crystal & space group & theory & result & experimental value \\
\hline
PtIn$_{2}$ (110) (Fm-3m) covered by Ti$_{5}$Si$_{3}$ (10-10) (P6$_{3}$/mcm) & - & r2SCAN+rVV10 & work of separation 2.98 J/m²; shortest distance across 2.37 Å; contact potential -0.722 eV & - \\
W$_{3}$In$_{2}$O$_{12}$ & Pbcn & HSE06 & lattice constant a 13.60 Å; lattice constant b 9.720 Å; lattice constant c 9.817 Å; density 4.981 g/cm³; mean distance to the nearest neighbour 1.805 Å; shortest distance between two atoms 1.760 Å & a = 13.382, b = 9.614, c = 9.713 Å (diffraction, on the paper's own axes) \\